{"formula": "glassy Si-N (35 at.% N, balance Si, ρ = 2.270 g/cm³)", "xc": "r2SCAN+rVV10", "remark": "a learned potential made the glass", "tensile modulus [GPa]": 130.859, "⟨CN⟩": 3.570, "bond length (mean) [angstrom]": 2.031, "formation energy [eV atom⁻¹]": -0.440, "P [GPa]": -5.884}
{"formula": "CrP2", "sg": "C2/m", "case": "(001) surface, ending in P over Cr", "xc": "r2SCAN meta-GGA", "scalar surface stress ½ Tr f (positive if tensile) [N/m]": 4.2}
{"formula": "ScCuZn2", "sg": "Cmcm", "xc": "r2SCAN meta-GGA", "N_3d(E_F) of Sc in states/(eV·Sc atom)": 1.04, "N_3d(E_F) of Cu in states/(eV·Cu atom)": 0.067, "N_3d(E_F) of Zn in states/(eV·Zn atom)": 0.011}
{"formula": "Sr11Lu24MgO48", "sg": "Imm2", "xc": "r2SCAN meta-GGA", "average volume per atom [Å³ per atom]": 14}
{"formula": "C26H12N4S2", "sg": "P-1", "xc": "r2SCAN+rVV10 shifted to the HSE06 gap", "static refractive index n(0)": 2.37, "ε_inf": 5.61, "long-wavelength birefringence": 0.996, "birefringence Δn at 589 nm": 2.994, "energy at which direct absorption first reaches 1 per micrometre [eV]": 1.04, "theoretical absorption onset energy minus bandgap [eV]": 0.03}
{"formula": "TiNi6Cu(001) surface", "sg": "P4/mmm", "xc": "r2SCAN meta-GGA", "γ_surf [J/m2]": 2.5}
{"formula": "Sc4InSiC2", "sg": "P-6m2", "xc": "r2SCAN meta-GGA", "bulk modulus [GPa]": 99}
{"formula": "Pb4GaSb3O13", "sg": "R3m", "xc": "HSE06 hybrid DFT", "theoretical E_gap [eV]": 2.2}
{"formula": "NaAu3ZrTe4", "sg": "P-43m", "case": "neutral gold-on-sodium antisite defect (Au_Na), vs. pure elements, 36 atoms/cell", "xc": "DFT (PBEsol)", "energy of formation [eV]": 1.8}
{"formula": "KNbS2", "sg": "P63/mmc", "case": "valence-band holes", "xc": "HSE06 + spin-orbit coupling", "(PF/τ)_max (600 K) [×10¹⁰ W/(m K² s)]": 19, "(PF/τ)_max (900 K) [×10¹⁰ W/(m K² s)]": 35}
{"formula": "Ga3VO6", "sg": "C2/c", "xc": "r2SCAN+U", "largest local moment [μB]": 1.55, "saturation magnetization [T]": 0.00, "energy of the lowest non-ferromagnetic order relative to the ferromagnetic state [meV per magnetic atom]": -2}
{"formula": "Ba2CoIr3O12", "sg": "C2/m", "xc": "r2SCAN+U", "bulk modulus [GPa]": 113}
{"formula": "CuGeAsS", "sg": "R3m", "case": "arsenic-on-sulfur antisite defect (As_S), in the growth limit that most favours this defect", "xc": "r2SCAN with HSE06 band edges", "E_form (E_F at midgap) [eV]": 0.81}
{"formula": "Zr3Cu2AuAl3", "sg": "P-62m", "xc": "r2SCAN meta-GGA", "total DOS at the Fermi energy calculated with SOC [per eV per atom]": 0.31}
{"formula": "TlMgInI2Br4", "sg": "C2", "case": "with the lattice vectors of TlCdInI2Br4", "xc": "DD-PBE0+SOC", "theoretical E_g (direct) [eV]": 3.687}
{"formula": "Zr3NbZn4", "sg": "P4/mmm", "xc": "r2SCAN meta-GGA", "net spin moment [μB per atom]": 0.0}
{"formula": "junction between SrHfO3 and LaScO3, coherently strained to (001)-oriented SrHfO3", "xc": "a dielectric-dependent hybrid + spin-orbit coupling", "valence band offset of the first layer with respect to the second layer [eV]": -0.478, "theoretical band gap E_g of the first layer [eV]": 6.437, "theoretical band gap E_g of the second layer [eV]": 6.132}
{"formula": "BaCdOS", "sg": "P63mc", "xc": "HSE06 hybrid DFT", "theoretical smallest direct gap [eV]": 3.03, "theoretical electronic band gap E_g with SOC included [eV]": 3.02}
{"formula": "NaBaP3O9", "sg": "P212121", "xc": "r2SCAN meta-GGA", "constant-volume specific heat capacity at 298 K [J g⁻¹ K⁻¹]": 0.577}
{"formula": "glassy Sb0.37Te0.31Si0.19As0.13", "xc": "r2SCAN with HSE06's shift", "remark": "a learned potential made the glass", "index of refraction (n) for 1550 nm light": 4.853}
{"formula": "FeRh4Pt", "sg": "P4/mmm", "xc": "r2SCAN meta-GGA", "N_3d(E_F) of Fe in states/(eV·Fe atom)": 0.42, "N_4d(E_F) of Rh in states/(eV·Rh atom)": 1.17, "N_5d(E_F) of Pt in states/(eV·Pt atom)": 0.89}
{"formula": "HfZr2Ru5Si2", "sg": "P4/mbm", "xc": "r2SCAN meta-GGA", "average interband dielectric loss factor ε″ over the 800–2500 nm band": 18}
{"formula": "Ta3SIBr6", "sg": "P3m1", "xc": "r2SCAN+rVV10", "energy above hull (E_hull) [meV atom⁻¹]": 3, "E_coh per atom [eV atom⁻¹]": 4.52, "crystal density [g/cc]": 6.91, "formation energy per atom including spin-orbit coupling [eV atom⁻¹]": -1.021}
{"formula": "Cs2CeI6", "sg": "P-3m1", "xc": "SG4", "second-order elastic constant C13 [GPa]": 2.56, "second-order elastic constant C33 [GPa]": 11.65, "second-order elastic constant C44 [GPa]": 1.21, "Hill-averaged Poisson ratio": 0.312, "polycrystalline P-wave velocity [km s⁻¹]": 1.557, "polycrystalline transverse sound velocity [km s⁻¹]": 0.813}
{"formula": "TiNiCo2", "sg": "P4/mmm", "case": "with the lattice vectors of TiRhCo2", "xc": "SevenNet-l3i5 (machine-learned potential)", "bulk modulus [GPa]": 130}
{"formula": "Cs2Cu3InF12", "sg": "C2/m", "xc": "HSE06 hybrid DFT", "theoretical E_gap [eV]": 0.0}
{"formula": "Ag2HgSiSe2S2", "sg": "C2", "xc": "HSE06 + spin-orbit coupling", "thermoelectric power of the undoped crystal at 900 K with density-of-states scattering [uV/K]": -689}
{"formula": "Cs3AuO", "sg": "P63/mmc", "xc": "r2SCAN meta-GGA", "average volume per atom [Å³ per atom]": 38, "experiment": "volume = 37.49 Å³/atom (diffraction)"}
{"formula": "BaSr", "sg": "Pmmn", "xc": "r2SCAN meta-GGA", "E_form [eV atom⁻¹]": 0.0}
{"formula": "KTaO3", "sg": "R-3", "xc": "HSE06+BSE", "binding energy of the first direct exciton [eV]": 1.479, "lowest bright exciton energy [eV]": 4.868, "BSE refractive index at 589 nm": 1.978, "experiment": "KTaO3 (Pm-3m): refractive index = 2.152 (single crystal, refractive index at 1539 nm)"}
{"formula": "Sr3Ni2Ir7", "sg": "R-3m", "xc": "r2SCAN meta-GGA", "volume-normalized absorption cross section of a small nanosphere in water (400–700 nm) [μm²/μm³]": 12, "volume-normalized absorption cross section of a small nanosphere in water (700–1350 nm) [μm²/μm³]": 3.2}
{"formula": "glassy silicon magnesium oxynitride (Mg/(Si+Mg) = 0.2, N/(N+O) = 0.39)", "xc": "HSE06 hybrid DFT", "remark": "a learned potential made the glass", "theoretical gap with tail states [eV]": 4.543}